crystal & space group & case & functional & remark & result & experiment \\
\hline
BaHgSe2 & Pnma & - & r2SCAN+rVV10 & - & theoretical density 6.77 g/cc; signed distance to the hull of all other phases (positive above) 18 meV atom⁻¹; cohesion energy 3.44 eV per atom & - \\
HfZr$_{3}$N$_{4}$ & P$\bar{6}$m2 & - & DFT-r2SCAN & - & lowest optical phonon frequency at Γ (imaginary shown as negative) 105.6 cm-1 & - \\
CaMg2As2 & P-3m1 & at 3 GPa & HSE06@PBE & - & theoretical smallest direct gap 2.663 eV & - \\
CaSb2 & - & (010) film, about 9 Å thick, with Eu for the outermost Ca & DFT-PBE & - & magnetic moment per atom 1.13 μB/atom & - \\
InGaN2 & P3m1 & -3% biaxial strain in the (0001) plane, other dimensions held & HSE06@PBE & - & theoretical energy band gap 1.53 eV & In0.5Ga0.5N (alloy, wurtzite, P63mc): band gap 1.75 eV (film, 295 K, optical absorption) \\
LaNi$_{2}$RuB$_{2}$ & Cccm & - & DFT-r2SCAN & - & ΔH$_{f}$ -0.45 eV per atom & - \\
perovskite KMgF$_{3}$ & - & +1.6% isotropic strain within the (001) plane & WC & - & theoretical smallest direct gap 7.302 eV & - \\
Ta2O5 & Cm & - & DFT-r2SCAN & - & a-axis lattice constant 12.65 Å; lattice constant b 6.989 Å; cell parameter along the c axis 7.149 Å & - \\
Hf3ZrN4 & P-6m2 & - & DFT-r2SCAN & - & shear modulus (VRH average) 170.1 GPa; VRH-averaged elastic modulus E 422.3 GPa; elastic stiffness coefficient c$_{11}$ 542.3 GPa; elastic stiffness coefficient c$_{12}$ 151.2 GPa; elastic stiffness coefficient c$_{13}$ 122.3 GPa; elastic stiffness coefficient c$_{33}$ 574.7 GPa & - \\
KCaP & P4/nmm & - & HSEsol & - & magnetic moment per atom 0.00 μB/atom & - \\
Cs$_{4}$I$_{3}$Cl & Im$\bar{3}$m & - & DFT-PBE & - & CBM effective mass 0.30 m0 & - \\
P$_{2}$O$_{5}$ & Cm & - & r2SCAN+rVV10 & - & theoretical smallest valence-to-conduction band separation at the same k-point 5.40 eV & - \\
SrCr$_{2}$O$_{4}$ & Pmmn & - & r2SCAN+rVV10 & - & magnetic moment per atom 0.00 μB/atom & - \\
B2 PdCu & - & - & DFT-PBE & doubtful & average DOS within approximately ±0.2 eV of the Fermi level 0.671 states/eV per atom & - \\
CuSb$_{2}$As$_{2}$I & P$\bar{1}$ & - & DFT-r2SCAN & - & theoretical density 5.39 g/cc; signed distance to the hull of all other phases (positive above) 29 meV atom⁻¹; cohesion energy 2.72 eV per atom & - \\
CaIrO3-type NaCoF$_{3}$ & - & - & r2SCAN+U & - & theoretical smallest valence-to-conduction band separation at the same k-point 3.83 eV & - \\